Computed values

trigonal cesium holmium manganese chloride CsHoMnCl6 (P312, no. 149) by HSE06 (remark: 4f moments left out) → largest magnitude of the magnetisation integrated over one Mn-centred atomic sphere 4.51 Bohr magnetons
monoclinic Ca4Co7FeO24Sr4 (Cm, no. 8) by HSE06 → largest magnitude of the magnetisation integrated over one Fe-centred atomic sphere 3.19 Bohr magnetons, largest magnitude of the magnetisation integrated over one Co-centred atomic sphere 2.77 Bohr magnetons, largest magnitude of the magnetisation integrated over one O-centred atomic sphere 0.19 Bohr magnetons
monoclinic B4CuLu2O10 (P21/c, no. 14) by HSE06 → largest magnitude of the magnetisation integrated over one Cu-centred atomic sphere 0.75 Bohr magnetons
KNaCoCl4 (P21/m) by HSE06 → largest magnitude of the magnetisation integrated over one Co-centred atomic sphere 2.58 Bohr magnetons
Ca2TaMoO6 (P21/m) by HSE06 → largest magnitude of the magnetisation integrated over one Mo-centred atomic sphere 1.57 Bohr magnetons
ZnFeSn2O6 (P1) by HSE06 → largest magnitude of the magnetisation integrated over one Fe-centred atomic sphere 3.42 Bohr magnetons
monoclinic rubidium cadmium vanadium chloride RbCdVCl6 (C2, no. 5) by HSE06 → largest magnitude of the magnetisation integrated over one V-centred atomic sphere 1.75 Bohr magnetons
trigonal potassium thallium uranium chloride KTlUCl6 (P-31c, no. 163) by HSE06 → largest magnitude of the magnetisation integrated over one U-centred atomic sphere 1.88 Bohr magnetons
triclinic silver copper palladium fluoride AgCuPd2F8 (P-1, no. 2) by HSE06 → largest magnitude of the magnetisation integrated over one Cu-centred atomic sphere 0.82 Bohr magnetons, largest magnitude of the magnetisation integrated over one Pd-centred atomic sphere 0.43 Bohr magnetons, largest magnitude of the magnetisation integrated over one F-centred atomic sphere 0.10 Bohr magnetons
hexagonal strontium protactinium oxide Sr5Pa3O12 (P-62m, no. 189) by HSE06 → largest magnitude of the magnetisation integrated over one Pa-centred atomic sphere 0.23 Bohr magnetons
orthorhombic lithium vanadium iodide Li2VI4 (Cmmm, no. 65) by HSE06 → largest magnitude of the magnetisation integrated over one V-centred atomic sphere 2.71 Bohr magnetons
Sr2FeZrO6 (P4/mmm) by HSE06 → largest magnitude of the magnetisation integrated over one Fe-centred atomic sphere 3.44 Bohr magnetons
triclinic nickel aluminum tungsten oxide NiAlW2O8 (P1, no. 1) by HSE06 → largest magnitude of the magnetisation integrated over one Ni-centred atomic sphere 1.67 Bohr magnetons, largest magnitude of the magnetisation integrated over one W-centred atomic sphere 0.36 Bohr magnetons
monoclinic potassium thallium silver fluoride KTlAgF6 (C2, no. 5) by HSE06 → largest magnitude of the magnetisation integrated over one Ag-centred atomic sphere 0.63 Bohr magnetons
orthorhombic sodium vanadium oxide NaV6O11 (Cmc21, no. 36) by HSE06 → largest magnitude of the magnetisation integrated over one V-centred atomic sphere 1.50 Bohr magnetons
Mn3TiP6Te2O24 (R3) by HSE06 → largest magnitude of the magnetisation integrated over one Mn-centred atomic sphere 4.33 Bohr magnetons
C22H18CuLu2N2O18 (P-1) by HSE06 → largest magnitude of the magnetisation integrated over one Cu-centred atomic sphere 0.74 Bohr magnetons
Ba2FeZrO6 (Fm-3m) by HSE06 → largest magnitude of the magnetisation integrated over one Fe-centred atomic sphere 3.65 Bohr magnetons
monoclinic calcium nickel platinum oxide Ca2NiPtO6 (C2/m, no. 12) by HSE06 → largest magnitude of the magnetisation integrated over one Ni-centred atomic sphere 1.58 Bohr magnetons, largest magnitude of the magnetisation integrated over one Pt-centred atomic sphere 0.55 Bohr magnetons, largest magnitude of the magnetisation integrated over one O-centred atomic sphere 0.15 Bohr magnetons
tetragonal chromium tin molybdenum oxide CrSnMoO6 (P42nm, no. 102) by HSE06 → largest magnitude of the magnetisation integrated over one Cr-centred atomic sphere 2.47 Bohr magnetons, largest magnitude of the magnetisation integrated over one Mo-centred atomic sphere 0.58 Bohr magnetons
orthorhombic cerium gadolinium aluminum oxide CeGdAl2O6 (Imm2, no. 44) by HSE06 → largest magnitude of the magnetisation integrated over one Gd-centred atomic sphere 6.89 Bohr magnetons, largest magnitude of the magnetisation integrated over one Ce-centred atomic sphere 0.94 Bohr magnetons
tetragonal cobalt gallium aluminum oxide CoGaAlO4 (P4122, no. 91) by HSE06 → largest magnitude of the magnetisation integrated over one Co-centred atomic sphere 2.52 Bohr magnetons
orthorhombic bismuth indium ruthenium oxide BiIn2RuO8 (Cmmm, no. 65) by HSE06 → largest magnitude of the magnetisation integrated over one Ru-centred atomic sphere 0.59 Bohr magnetons
orthorhombic rubidium copper scandium sulfide RbCuScS3 (Cmcm, no. 63) by HSE06 → largest magnitude of the magnetisation integrated over one Cu-centred atomic sphere 0.46 Bohr magnetons, largest magnitude of the magnetisation integrated over one S-centred atomic sphere 0.14 Bohr magnetons
Na6Fe2(CO3)4(SO4) (Fddd) by HSE06 → largest magnitude of the magnetisation integrated over one Fe-centred atomic sphere 3.49 Bohr magnetons
cubic manganese dioxide (MnO2) (Fd-3m, no. 227) by HSE06 → largest magnitude of the magnetisation integrated over one Mn-centred atomic sphere 2.70 Bohr magnetons; vs lab value: MnO2 (P42/mnm): ordered moment = 2.34 μB (for Mn)
cubic cesium silver cerium iodide Cs2AgCeI6 (Fm-3m, no. 225) by HSE06 → largest magnitude of the magnetisation integrated over one Ce-centred atomic sphere 1.01 Bohr magnetons
rhombohedral yttrium sulfide Y3S2 (R-3c, no. 167) by HSE06 → largest magnitude of the magnetisation integrated over one Y-centred atomic sphere 0.11 Bohr magnetons
monoclinic cesium potassium iron chloride CsKFeCl4 (P21, no. 4) by HSE06 → largest magnitude of the magnetisation integrated over one Fe-centred atomic sphere 3.46 Bohr magnetons
cubic indium zirconium sulfide InZr4S8 (F-43m, no. 216) by HSE06 → largest magnitude of the magnetisation integrated over one Zr-centred atomic sphere 0.22 Bohr magnetons
orthorhombic Ba4CrLaO15Ti4 (Cmmm, no. 65) by HSE06 → largest magnitude of the magnetisation integrated over one Cr-centred atomic sphere 2.41 Bohr magnetons
monoclinic MgCm2VO6 (C2/m, no. 12) by HSE06 → largest site-projected moment magnitude in the curium atomic spheres 6.44 Bohr magnetons, largest magnitude of the magnetisation integrated over one V-centred atomic sphere 0.78 Bohr magnetons